First-principles data

crystal	space group	case	functional	V/N [Å³ per atom]	measured
trigonal KTlNpCl$_{6}$	P$\bar{3}$1c	-	r2SCAN+U	35.0	-
orthorhombic NbMo$_{2}$	Cmcm	at 4 GPa	SevenNet-l3i5 (machine-learned potential)	16.3	-
Nb2NiS5	Cmcm	-	r2SCAN+rVV10	19.7	-
tetragonal MgLi$_{2}$SiTe$_{4}$	I$\bar{4}$2m	-	PET-OMat-S+D3(BJ) (machine-learned potential)	29.0	-
rhombohedral NaS	R3m	-	PET-MAD-S 1.6+D3(BJ) (machine-learned potential)	21.6	NaS (R-3m): volume = 26.23 Å³/atom (diffraction)
Na2Sc2HfSe6	C2/m	-	r2SCAN+rVV10	24.2	-
monoclinic HfTaNb$_{4}$B$_{8}$	C2/m	biaxially strained by +0.75% in the (001) plane	PBEsol	10.5	-
Ba6N3Br2Cl	P-3m1	-	r2SCAN+rVV10	28.3	-
monoclinic Pb$_{4}$Cd$_{2}$S$_{3}$Se$_{3}$	C2/m	-	r²SCAN	25.9	-
Rb3Ca2PuO6	C2/m	-	r²SCAN	17.1	-
hexagonal TiZrIn	P6$_{3}$/mmc	-	r²SCAN	20.3	-
MAX-phase V$_{2}$GaC	-	biaxially strained by +1.5% in the (0001) plane	optB86b-vdW	12.0	-